## tetrapalladium sulfide [P-421c, #114]
DFT (r2SCAN) results
G: 39.2 GPa
Young's modulus E: 109 GPa
Poisson's ratio: 0.38
ρ: 10.2 g/cm^3
K: 157 GPa
universal elastic anisotropy (A_U): 0.18
observed: density = 10.27 g/cm³ (single crystal, 298 K)

## Mg-La compound Mg8La, (110)-oriented slab, slab thickness ca. 14 Å, Miller indices {100} in the underlying cubic lattice, In substitution at the outermost Mg positions
DFT (PBEsol) results
work function φ: 4.07 eV

## I-4 Cu2ZnSnS4 (001)/I-42m Cu2ZnGeSe4 (001) interface, lattice match 2
r²SCAN+rVV10 results
work of interfacial separation: 1.17 J m⁻²
shortest distance across the interface: 2.26 Å
interfacial dipole: 0.453 eV

## Ag8SnSe6 [Pmn21]
PBE+D3 results
remark: it relaxed far from the starting structure
E_form: -0.10 eV per atom
observed: formation enthalpy = -320 kJ/mol (from the EMF of concentration cells)

## Rb3Ag2MgF9 [P-3m1]
DFT (r2SCAN) results
ΔE_hull: 17 meV/atom
cohesive energy: 3.71 eV per atom
ρ: 4.80 g/cm^3

## wurtz-stannite Ag2CdSiS4, vanadium-on-Cd substitution, sublattice concentration 1/4
r²SCAN+rVV10 results
total spin moment m_s of the cell: 3 Bohr magnetons
maximum local spin moment: 2.493 Bohr magnetons

## Li2YReN4 [C2]
DFT (r2SCAN) results
effective hole mass along a direction tilted 17° from the c axis: 2.2 m_e
hole eff. mass (b direction): 2.8 m_e
m_h* (17° from a*): 6.4 m_e

## Ac2PtN3 [Immm], (101) surface
r²SCAN+rVV10 results
work function φ: 1.82 eV